ordered Al₀.₅In₀.₅Sc (#47), on the lattice of MgSc2In by HSE12s -> theoretical band gap 0.00 eV
CN₃SO₂F₃ (#14) by HSE06 hybrid DFT -> theoretical band gap 6.22 eV
Sm₃InS₆ (#58) by r2SCAN meta-GGA (remark: 4f levels left out) -> theoretical band gap 1.28 eV
layered perovskite Ca₃Ti₂O₇ by r2SCAN+rVV10 -> theoretical band gap 2.91 eV; vs observed: band gap = 3.94 eV (single crystal, 300 K, optical absorption)
Hf₄Se, (100)-cut slab, about 8 Å thick, with Sn for the outermost Hf by WC -> theoretical band gap 0.00 eV
BaPbWO₆ (#149), at 4 GPa by r2SCAN meta-GGA -> theoretical band gap 1.78 eV
TiCo₂Al₂ (#139), at 4 GPa by HSE06 hybrid DFT (remark: doubtful: it relaxed to a cell whose proportions differ from the given one's by over 8%) -> theoretical band gap 0.00 eV
YUPo4 (Imm2) by HSE06 hybrid DFT -> theoretical band gap 0.00 eV
Ti6O2N (Pnnm) by HSE06 hybrid DFT -> theoretical band gap 0.00 eV
KBaBi (#194) by r2SCAN+rVV10 -> theoretical band gap 0.37 eV
LiTlO₂ (#156) by HSE06 hybrid DFT -> theoretical band gap 2.13 eV
H-type La₂Si₂O₇, +1.5% uniaxial strain along [010] by r2SCAN+SOC -> theoretical band gap 5.30 eV
ZrI₂ (#148) by rev-vdW-DF2 -> theoretical band gap 0.00 eV; vs observed: ZrI2 (α (β-MoTe2 type), P21/m): band gap = 0.1 eV (approximate, electrical)
ordered LaSc₂In₁.₅Ga₁.₅ (#139) by r2SCAN meta-GGA -> theoretical band gap 0.00 eV
FeTiO₃ (#1) by GW (G₀W₀@r2SCAN) -> theoretical band gap 1.07 eV
Fe₂AlO₄ (#91) by HSE06 hybrid DFT -> theoretical band gap 1.30 eV